rutile tin dioxide
functional: vdW-DF-cx
atomic volume: 12.7 Å³ per atom
measured: volume 11.91 Å³/atom (diffraction)

alpha-boron (space group R-3m), external pressure of 7.5 GPa
functional: PET-MAD-S 1.6 (machine-learned potential)
atomic volume: 6.9 Å³ per atom
measured: B (R-3m) at ambient pressure: volume 7.32 Å³/atom (diffraction)

Cs2 F6 Tl1 V1 (space group Fm-3m)
functional: DFT (r2SCAN)
calculated density: 5.37 g/cm^3
decomposition energy (negative if stable): -7 meV per atom
E_coh: 4.32 eV per atom
measured: density 5.38 g/cm³ (elpasolite, powder)

YAgMgCl6 (space group P312)
functional: r²SCAN+rVV10
net magnetic moment μ: 0.00 μB/atom

Hg2 O4 U1 (space group R-3m)
functional: r²SCAN+rVV10
modulus of elasticity in shear: 12 GPa

I4 Nb1 O1 Rb1 (space group C2)
functional: DFT (r2SCAN)
me*: 1.78 m₀

MnFeO3 (space group I4/m)
functional: DFT (r2SCAN)
atomic volume: 12.2 Å³ per atom

bcc vanadium
functional: DFT (r2SCAN)
remark: doubtful
EPC constant λ: 2.122
electron mean free path at 300 K: 1.254 nm
measured: electron–phonon coupling constant 0.6 (bcc)

C1 Cl1 N1 Se1 (space group Pnma)
functional: r²SCAN+D4
formation energy per atom: 0.32 eV per atom

Cu1 Ge1 Sr1 (space group P63/mmc)
functional: DFT (r2SCAN)
net magnetic moment μ: 0.00 μB/atom

GeSb2Se4 (space group R3m)
functional: hybrid DFT (HSE06)
remark: doubtful
calculated direct band gap: 0.497 eV

Al1 Ge1 Se1 (space group P-3m1)
functional: r²SCAN+rVV10
atomic volume: 24.2 Å³ per atom

Cs2KHgH4F (space group I4/mcm)
functional: DFT (r2SCAN)
net magnetic moment μ: 0.00 μB/atom

diamond (carbon), external pressure of 12 GPa
functional: DFT (PBE)
Poisson's ratio (Voigt–Reuss–Hill average): 0.086
longitudinal sound speed in the polycrystalline material: 18.29 km s⁻¹
transverse acoustic velocity vT in polycrystalline form: 12.31 km s⁻¹
Debye temperature (elastic): 2261 K
measured: C (cubic, Fd-3m) at ambient pressure: longitudinal speed of sound 18.2 km/s; C (diamond, Fd-3m) at ambient pressure: Poisson's ratio 0.07 (indenter), transverse speed of sound 12.8 km/s, Debye temperature 2200 K (single crystal, calorimetric)

B1 Re1 (space group P-6m2)
functional: DFT (PBE)
bulk modulus B0: 348 GPa

Ag2 O4 V1 (space group C2/m)
functional: DFT (r2SCAN)
calculated density: 5.96 g/cm^3
decomposition energy (negative if stable): 43 meV per atom
E_coh: 4.45 eV per atom

A15 Nb3Sb, external pressure of 9 GPa
functional: DFT (r2SCAN)
atomic volume: 17.6 Å³ per atom
measured: Nb3Sb (Pm-3n) at ambient pressure: volume 18.24 Å³/atom (diffraction)

TaAs (space group I41md), (105) surface
functional: r²SCAN+rVV10
surface formation energy: 2.37 J/m2

Ca4Ir7Ge6 (space group Im-3m)
functional: DFT (r2SCAN)
calculated density: 11.11 g/cm^3
decomposition energy (negative if stable): 62 meV per atom
E_coh: 5.45 eV per atom
density of states at the Fermi level: 0.43 per eV per atom

Ba1 Br3 Li1 (space group P21/m)
functional: DFT (r2SCAN)
calculated density: 4.17 g/cm^3
decomposition energy (negative if stable): 41 meV per atom
E_coh: 3.71 eV per atom

Cu1 Ru2 Sb1 (space group Fm-3m)
functional: r²SCAN+rVV10
calculated density: 11.21 g/cm^3
decomposition energy (negative if stable): 158 meV per atom
E_coh: 5.03 eV per atom
density of states at the Fermi level: 1.07 per eV per atom

VMo3O6 (space group R3)
functional: r²SCAN+U
max. atomic moment: 1.71 Bohr magnetons
net magnetization: 0.10 T
energy of the lowest non-ferromagnetic order relative to the ferromagnetic state: -163 meV per magnetic atom

magnesium fluoride (space group I41/amd)
functional: r²SCAN+rVV10
lowest optical phonon frequency ω_opt(Γ): 153 cm⁻¹
maximum zone-center phonon frequency with LO-TO splitting: 642 cm⁻¹

CoGeO3 (space group R-3), transition: Néel
functional: PBE force theorem, mean field
MFA Néel temperature from force-theorem Jij: 303 K

β-lithium aluminide (space group Fd-3m), uniaxial [110] strain of -2%
functional: DFT-LDA
electronic DOS in a window of about ±0.2 eV centered on the Fermi energy: 0.172 states/eV per atom
average electron speed at the Fermi level: 5.517 10⁵ m/s
strain energy: 1.945 meV per atom
uniaxial stress (tension positive): -2.194 GPa

In1 Mg3 Sm2 (space group R-3m)
functional: DFT (r2SCAN)
calculated density: 5.23 g/cm^3
decomposition energy (negative if stable): 31 meV per atom
density of states at the Fermi level: 0.72 per eV per atom

C2 Hf1 Si1 (space group P3m1), -0.8% (0001) biaxial strain
functional: optB88-vdW
mh* (harmonic average over directions): 0.662 m₀
strain energy: 1.409 meV per atom
mean biaxial stress (tension positive): -2.203 GPa

Se1 Sn1 Th1 (space group P4/nmm)
functional: phonons alone in r²SCAN, at 300 K
electron MFP at 300 K from r²SCAN: 20.6 nm

KTiIO6 (space group P312)
functional: r²SCAN+rVV10
remark: without LO-TO splitting
maximum zone-center phonon frequency (no LO-TO splitting): 702 cm⁻¹

Al8 Cu4 Y1 (space group I4/mmm)
functional: DFT (r2SCAN)
calculated density: 4.77 g/cm^3
decomposition energy (negative if stable): -6 meV per atom
E_coh: 4.07 eV per atom
density of states at the Fermi level: 0.25 per eV per atom

valentinite (antimony trioxide)
functional: hybrid DFT (HSE06)
calculated Eg (direct): 3.19 eV
measured: optical gap 3.32 eV (taking the transition as direct, at an unstated temperature, by diffuse reflectance, on a powder)

Zr2SiSb3 (space group P-4m2)
functional: DFT (r2SCAN)
calculated density: 7.18 g/cm^3
density of states at the Fermi level: 0.27 per eV per atom